PBEsol on HSE06 bands + SOC gives ordered Ge$_{0.5}$Si$_{0.5}$C (space group P$\bar{4}$m2, #115) an electron mobility (∥ c, 300 K) of 1987 cm2/V·s and a μ$_{n}$ (∥ stress, 300 K) of 1987 cm2/V·s.
r2SCAN predicts that A15 Nb$_{3}$Sb has a density of 9.03 g cm⁻³, a formation energy with respect to competing phases of -140 meV per atom, a cohesive energy E$_{c}$ of 5.82 eV atom⁻¹ and a Fermi-level density of states of 0.33 per eV per atom. In the lab, Nb3Sb (Pm-3n) shows a density of 8.83 g/cm³ (β-W).
PBEsol predicts that ordered Ga$_{0.25}$Al$_{0.75}$N (space group P$\bar{4}$m2, #115) (+1% uniaxial strain along [001]) has a transverse elastic wave velocity in the polycrystal of 5.372 km s⁻¹ and an elastic Debye temperature θ$_{D}$ of 805.3 K.
GLLB-SC gives Ga3PAs2 (space group Cc) (+2.25% biaxial strain in the (010) plane, other dimensions held) a calculated E$_{g}$^dir of 1.052 eV.
r2SCAN+rVV10 gives AuCl$_{4}$PdRb (space group P$\bar{1}$, #2) a V/N of 26.8 A^3/atom.
r2SCAN predicts that ordered Li$_{2}$Ba$_{0.5}$Sr$_{0.5}$ (space group F$\bar{4}$3m, #216) has a V/N of 34.4 A^3/atom.
PBEsol gives fluorite-type H$_{2}$Lu (space group Fm$\bar{3}$m, #225) a resistivity of a square wire of width 8 nm at 300 K of 21.3 micro-ohm cm.
r2SCAN predicts that AlCaLi (space group Imma, #74) has a total magnetic moment per atom of 0.00 μB/atom.
r2SCAN gives Ba$_{2}$LaNbO$_{6}$ (space group C2/m, #12) a density of 6.18 g cm⁻³, a formation energy with respect to competing phases of -17 meV per atom and a cohesive energy E$_{c}$ of 6.43 eV atom⁻¹.
r2SCAN gives CuRu$_{2}$Sb$_{3}$Ti$_{3}$ (space group Imm2, #44) a calculated band gap E$_{g}$ of 0.60 eV.
PBEsol gives CsLiNbO$_{6}$Ta (space group R3m, #160) a reciprocal of the direction-averaged inverse hole effective mass of 1.700 m0, a Hill-averaged shear modulus G$_{H}$ of 29.49 GPa, a Young's modulus (Voigt–Reuss–Hill average) of 81.33 GPa, a Poisson's ratio (Hill) of 0.379 and a speed of sound (longitudinal, polycrystalline) of 4.893 km s⁻¹.
r2SCAN predicts that PbHfO3 (space group R3m) has an electronic contribution to the dielectric constant from r2SCAN of 5.31.
r2SCAN+rVV10 predicts that BrFeSe (space group Pmn2$_{1}$, #31) has a V/N of 26.7 A^3/atom.
revTPSS gives AgBiBr$_{6}$Cs$_{2}$ (space group Fm$\bar{3}$m, #225) a V/N of 36.7 A^3/atom.
r2SCAN+rVV10 gives H$_{4}$O$_{4}$P$_{2}$Zn (space group Pmma, #51) a V/N of 11.2 A^3/atom.
r2SCAN+rVV10 gives Cl$_{4}$Te$_{3}$Zr$_{2}$ (space group Cm, #8) an E$_{exf}$ per unit area of 16.8 meV/Å^2.
r2SCAN+rVV10 predicts that NaP$_{5}$ (space group P2$_{1}$/m, #11) has a lowest zone-center optical phonon frequency of -32 cm⁻¹ and a highest phonon frequency at Γ with the non-analytical term correction of 513 cm⁻¹.
r2SCAN predicts that C$_{2}$Ta$_{3}$Ti (space group P3m1, #156) has a N(E) within ~0.2 eV of E$_{F}$ of 0.526 states/eV per atom.
r2SCAN gives BeMo2O7 (space group C2) a formation energy from the elements of -2.17 eV atom⁻¹.
r2SCAN predicts that Bi$_{2}$O$_{2}$Se (space group I4/mmm, #139) (+1.5% biaxial strain in the (001) plane) has a reciprocal of the direction-averaged inverse hole effective mass of 0.522 m0. Measurements on unstrained Bi2O2Se (I4/mmm) find a hole mass of 2.41 m_e (single crystal, longitudinal, ARPES).
r2SCAN+rVV10 gives BiLaOS$_{2}$ (space group P4/nmm, #129) a density of 6.26 g cm⁻³, a formation energy with respect to competing phases of -5 meV per atom and a cohesive energy E$_{c}$ of 5.14 eV atom⁻¹.
LDA gives a freestanding sheet of HfSe$_{6}$Zr$_{2}$ (space group P$\bar{3}$1m, #162) (2 layers) a cleavage energy E$_{cl}$ of 0.27 J/m2.
PBEsol gives AlGa$_{2}$N$_{3}$ (space group P3m1, #156) (+2% biaxial strain in the (0001) plane) a lowest Γ-point phonon frequency excluding acoustic modes (imaginary reported as negative) of 125.3 cm⁻¹, an average κ$_{L}$ at 300 K of 102.6 W/(m·K), a κ$_{lat}$ ⊥ c at 300 K of 114.9 W/(m·K), a phonon thermal conductivity along the c-axis at 300 K of 78.01 W/(m·K) and an average κ$_{L}$ at 300 K (isotopically pure) of 111.6 W/(m·K).
r2SCAN predicts that CaO$_{10}$U$_{3}$ (space group P$\bar{1}$, #2) has a B$_{0}$ of 86 GPa.
r2SCAN+U predicts that CoO$_{2}$Sr (space group I$\bar{4}$2d, #122) has a calculated direct gap E$_{g}$^dir of 2.95 eV.
r2SCAN+U gives MnO (space group Cmc2$_{1}$, #36) a density of 4.45 g cm⁻³ and a formation energy with respect to competing phases of -100 meV per atom. As measured, MnO (Fm-3m) has a density of 5.43 g/cm³ (293 K).
r2SCAN+rVV10 gives KMo$_{3}$Te$_{9}$ (space group Cm, #8) a density of 6.19 g cm⁻³, a formation energy with respect to competing phases of 104 meV per atom, a cohesive energy E$_{c}$ of 3.46 eV atom⁻¹ and a Fermi-level density of states of 0.20 per eV per atom.
GFN1-xTB (tight binding) predicts that anatase (O$_{2}$Ti) (+2% biaxial strain in the (001) plane, other dimensions held) has a strain energy of 8.581 meV per atom and an average in-plane normal stress (+ tensile, − compressive) of 6.353 GPa.
r2SCAN gives Hg$_{2}$O$_{8}$Pt$_{3}$ (space group P6$_{3}$/mmc, #194) a density of 10.41 g cm⁻³, a formation energy with respect to competing phases of 83 meV per atom and a cohesive energy E$_{c}$ of 3.62 eV atom⁻¹.
r2SCAN gives Cs$_{2}$O (space group Fm$\bar{3}$m, #225) a density of 5.04 g cm⁻³, a formation energy with respect to competing phases of 76 meV per atom and a cohesive energy E$_{c}$ of 2.44 eV atom⁻¹. In the lab, Cs2O (R-3m) shows a cohesive energy of 2.58 eV per atom (heats of formation). In the lab, Cs2O (anti-CdCl2 type, R-3m) shows a density of 4.6 g/cm³ (powder, directly observed, not X-ray density).
r2SCAN gives HfLuN (space group P4/nmm, #129) a density of 12.31 g cm⁻³, a cohesive energy E$_{c}$ of 6.49 eV atom⁻¹ and a Fermi-level density of states of 0.48 per eV per atom.
LDA gives rutile-type O$_{2}$Rh (on the lattice of IrO2) a lowest Γ-point phonon frequency excluding acoustic modes (imaginary reported as negative) of 145.9 cm⁻¹.